Computed values

- Ta3FeCo7Sn in R3m, no. 160, at 3 GPa: PBEsol volume 12.3 Å^3/atom
- KPbIF2 in Cmcm, no. 63: r²SCAN electron occupation of the 5p subshell per iodine atom 5.5, occupied I 5p band center relative to the valence band maximum -0.77 eV, electron occupation of the 2p subshell per fluorine atom 5.7, occupied F 2p band center relative to the valence band maximum -3.58 eV
- MgCd2SeSTe in Cm, no. 8, +3% isotropic strain within the (001) plane: r²SCAN lowest optical phonon frequency at Γ (imaginary shown as negative) 50.73 cm^-1
- Cs2LiScAs2 in Ibam, no. 72: r2SCAN+rVV10 electron DOS effective mass 0.70 mₑ, 300 K effective density of conduction-band states NC 1.5e+19 cm⁻³, gap to the next-higher conduction band 0.33 eV, valence-band hole effective mass 0.94 mₑ, hole density-of-states effective mass 1.8 mₑ, effective density of states for holes at room temperature 6.2e+19 cm⁻³
- ordered ZnW0.5Mo0.5N2 in P-6m2, no. 187: MACE-MPA-0 (machine-learned potential) lowest optical phonon frequency at Γ (imaginary shown as negative) -57.47 cm^-1
- CS14 in R-3m, no. 166: SevenNet-0+D3(BJ) (machine-learned potential) volume 25.3 Å^3/atom; vs measured: volume 25.30 Å³/atom (diffraction)
- Y3BiO7 in Cmcm, no. 63, free holes: HSE06 with spin–orbit coupling thermopower at 900 K for a doping level of 1e+18 cm⁻³ 745 uV/K, thermopower at 900 K for a doping level of 1e+19 cm⁻³ 547 uV/K, thermopower at 900 K for a doping level of 1e+20 cm⁻³ 350 uV/K, thermopower at 900 K for a doping level of 1e+21 cm⁻³ 166 uV/K
- SrIn2TiF8 in P2/m, no. 10: r2SCAN+U+rVV10 crystallographic density Dx 4.25 g/cc
- CaLa5Si12ON21 in P1, no. 1: an estimate of Ce³⁺'s light (r2SCAN+U ΔSCF and a learned potential's force constants, scaled to measurement) estimated Ce³⁺ 5d–4f photoluminescence (PL) energy 2.35 eV
- ordered Ga0.25Al0.75N in R-3m, no. 166, +1.5% [1-100] uniaxial strain: PBEsol lowest optical phonon frequency at Γ (imaginary shown as negative) 140.5 cm^-1, mean κ_lat (T = 300 K) 16.70 W/m-K, in-plane (⊥ c) lattice thermal conductivity at room temperature 19.96 W/m-K, lattice thermal conductivity κL along c at room temperature 10.18 W/m-K, direction-averaged lattice contribution to the thermal conductivity at room temperature with every element isotopically pure 16.79 W/m-K
- HfNi4Pt in F-43m, no. 216: r²SCAN nearest-neighbour spacing d(Ni–Ni) 2.35 Å, dNN(Hf–Ni) 2.78 Å, dNN(Ni–Pt) 2.78 Å
- In3Se2S in P3m1, at 3 GPa: PET-OMat-S+D3(BJ) (machine-learned potential) modulus of rigidity (Hill average) 22.50 GPa, Hill-averaged Young's modulus 58.34 GPa, elastic modulus C11 82.43 GPa, elastic modulus C12 36.26 GPa, elastic modulus C13 29.35 GPa, elastic modulus C33 76.53 GPa
- Zn3BeO4 in Pmn21, no. 31, calculated at 600 K: r²SCAN phonon thermal conductivity 8.1 W/m-K, lattice thermal conductivity κl in the absence of isotopic disorder 8.3 W/m-K, κ_lat (grain size 100 nm) 5.2 W/m-K, phonon thermal diffusivity 2.2 mm²/s, CV 3.67 MJ/(m³ K), anharmonic linewidth/frequency (heat-capacity-weighted, %) 2.3
- Cu2ZnSiTeS3 in Cm, Pm on Cu's site: r2SCAN with HSE06 band edges (remark: further charges may be stable) zero-phonon line (ZPL) for hole capture at q = +1 1.06 eV, Franck–Condon relaxation energy on hole trapping by the +1 charge state 0.24 eV, average phonon energy for hole capture in charge state +1 31 meV, lower bound on the HR factor for hole capture at charge +1 7.9, classical activation barrier to radiationless hole capture at a centre of charge +1 0.68 eV, PL band maximum ħω_max for radiative capture of a VBM hole in charge state +1 0.81 eV
- Cs3InV2Cl9 in C2/m, no. 12: r2SCAN+U+rVV10 splitting between the top valence band and the next same-spin band 0.07 eV
- δ-YH2 in Fm-3m, no. 225: r²SCAN ħω_ph at 50% of cumulative ρ(77 K) 20 meV
- NiIr2 in Immm, no. 71: r²SCAN ħω_ph at 50% of cumulative ρ(77 K) 17 meV
- Ti2MnPt in P4/mmm, no. 123: r²SCAN formation enthalpy -0.56 eV atom⁻¹
- Cr2MoF8 in C2/m, no. 12: r2SCAN+U incompressibility 76 GPa
- cubic K2TeCl6: r2SCAN+rVV10 volume 28.1 Å^3/atom; vs measured: volume 28.96 Å³/atom (diffraction)
- GdOH in R-3m, on the lattice of AcOH: r²SCAN elastic modulus C11 55.61 GPa, elastic modulus C12 0.09 GPa, elastic modulus C13 -16.92 GPa, elastic modulus C33 -65.11 GPa, elastic modulus C44 30.85 GPa, maximum site-projected spin moment 6.760 μB
- a-Ge–As–Se–S (31 at.% Ge, 26 at.% As, 20 at.% Se and 23 at.% S): r2SCAN with HSE06's shift (remark: a learned potential made the glass) n at 1550 nm 3.060
- double perovskite Sr2TbRuO6: HSE06 high-frequency relative permittivity 4.82, index of refraction 2.19, optical anisotropy Δn 0.017, sub-bandgap reflectance 0.140, electronic polarizability αe 18.4 Å³ per formula unit
- Nb2VMn3 in P63/mmc, spins parallel: rVV10 (remark: doubtful) volume 14.0 Å^3/atom